HSE06 run on MgAlON (Pca21) finished: calculated band gap = 4.3 eV
HSE06 run on Ba3Y2Cu2PtO10 (C2/m) finished: calculated band gap = 3.5 eV
LDA run on Zr2Fe8SiGe3 (Amm2), ferromagnetic order finished: calculated band gap = 0.0 eV
M06-2X run on SrSnZr2O6 (R3), under 4 GPa finished: calculated band gap = 6.3 eV
HSE06 run on palladium disulfide (Pnnm) finished: calculated band gap = 0.0 eV [measured: PdS2 (Pbca): band gap 0.7 eV]
r2SCAN+U+rVV10 run on BiCoGaO6 (P321) finished: calculated band gap = 1.1 eV
r2SCAN+rVV10 run on Tl2ZrI8 (C2/m) finished: calculated band gap = 0.7 eV
HSE06 run on CaInF5 (Immm) finished: calculated band gap = 7.4 eV
HSE06 run on CsNaPtF6 (P312) finished: calculated band gap = 5.1 eV
r2SCAN run on LaAgO3 (Pbcm) finished: calculated band gap = 1.6 eV
HSE06 run on CaCu2P2 (P-3m1) finished: calculated band gap = 0.0 eV
HSE06 run on Hf3ZrBN3 (Pm-3m) finished: calculated band gap = 0.0 eV
HSE06 run on Pd2CuGa (P4/mmm) finished: calculated band gap = 0.0 eV
HSE06 run on Cs3Cd2VS6 (C2/c) finished: calculated band gap = 2.0 eV
HSE06 run on Cu8Ti15GeO40 (P1) finished: calculated band gap = 3.5 eV
r2SCAN+rVV10 run on Nb3SiTe6 (Pnma) finished: calculated band gap = 0.0 eV
HSE06 run on TiSnPtS6 (P-31c), lattice fixed to that of HfSnPtS6 finished: calculated band gap = 1.5 eV
HSE06 run on Na2Co(CO3)2 (P-1) finished: calculated band gap = 4.7 eV
MN12-L run on Cs2H2FCl3 (Fmm2) finished: calculated band gap = 4.2 eV
HSE06 run on CrAmO4 (I4_1/amd) finished: calculated band gap = 0.9 eV
HSE06 run on CuCdAlTe3 (C222_1) finished: calculated band gap = 1.9 eV
r2SCAN run on Li2AgTcCl8 (C2/m) finished: calculated band gap = 0.5 eV
r2SCAN+rVV10 run on Fr2SiS4 (C2/m) finished: calculated band gap = 3.0 eV
r2SCAN+rVV10 run on C23H24Cl2CoN5O2P (P1) finished: calculated band gap = 1.9 eV